Q: What does PET-MAD-S 1.6 (machine-learned potential) give for TaYGe [I4/mmm, tetragonal] (remark: without LO-TO splitting)?
A: The highest zone-center phonon is 195 cm-1.

Q: What does r2SCAN+D3(BJ) give for In2Ca2S5 [P-3m1, trigonal] (remark: without LO-TO splitting)?
A: The highest zone-center phonon is 423 cm-1.

Q: What does r²SCAN give for Ga3Al3Ni4Ta2 [I4/mmm, tetragonal] (on the lattice of V2Ni4Al3Ga3) (remark: without LO-TO splitting)?
A: The highest zone-center phonon is 365 cm-1.

Task: estimate the PET-OMat-S (machine-learned potential) result for Ga2SSe2 [Cc, monoclinic] (remark: without LO-TO splitting).
Answer: highest zone-center phonon 368 cm-1

Q: What does PBEsol give for CdPb2S3 [Immm] (+1.6% biaxial strain in the (001) plane, other dimensions held) (remark: without LO-TO splitting)?
A: The highest zone-center phonon is 226 cm-1.

Q: What does rigid-ion Morse (force field) give for Sn3Ba2O8 [C2/m, monoclinic] (-0.75% biaxial strain in the (001) plane) (remark: without LO-TO splitting)?
A: The highest zone-center phonon is 743 cm-1.

Experiment gives InCuO2 (R-3m) a highest zone-centre phonon of 678 cm⁻¹ (3-layer polytype, powder, Raman).
Q: What does WC give for delafossite InCuO2 (remark: without LO-TO splitting)?
A: The highest zone-center phonon is 652 cm-1.

Q: What does r2SCAN+D3(BJ) give for NOBrF4 [I4cm, tetragonal] (at 3 GPa) (remark: without LO-TO splitting)?
A: The highest zone-center phonon is 2307 cm-1.

Task: estimate the MACE-MPA-0 (machine-learned potential) result for ZnNi7 [Fm-3m, cubic] (remark: without LO-TO splitting).
Answer: highest zone-center phonon 283 cm-1

Task: estimate the r2SCAN+D3(BJ)-ATM result for Ta2Ca4O9 [P6_3/m, hexagonal] (remark: without LO-TO splitting).
Answer: highest zone-center phonon 827 cm-1

In experiments on unstrained NbBiO4 (Pnna), the highest zone-centre phonon is 894 cm⁻¹ (powder, Raman scattering at room temperature).
Q: What does HSE06 give for NbBiO4 [P2/c, monoclinic] (on the lattice of InNbO4) (remark: without LO-TO splitting)?
A: The highest zone-center phonon is 829 cm-1.

Q: What does r2SCAN+D3(BJ)-ATM give for n = 2 Ruddlesden–Popper Ti2Sr3O7 (+1.6% biaxial strain in the (001) plane) (remark: without LO-TO splitting)?
A: The highest zone-center phonon is 712 cm-1.

Q: What does PET-OMat-S (machine-learned potential) give for AlCu2Co2Ti3 [Pmm2, orthorhombic] (remark: without LO-TO splitting)?
A: The highest zone-center phonon is 302 cm-1.

Q: What does PET-OMAD-S (machine-learned potential) give for AlAuCa [P4/nmm, tetragonal] (remark: without LO-TO splitting)?
A: The highest zone-center phonon is 289 cm-1.

Q: What does PET-OMAD-S (machine-learned potential) give for Al2RhNb [P4/mmm, tetragonal] (remark: without LO-TO splitting)?
A: The highest zone-center phonon is 370 cm-1.

Task: estimate the r²SCAN result for K3NO4 [Pnma, orthorhombic] (remark: without LO-TO splitting).
Answer: highest zone-center phonon 962 cm-1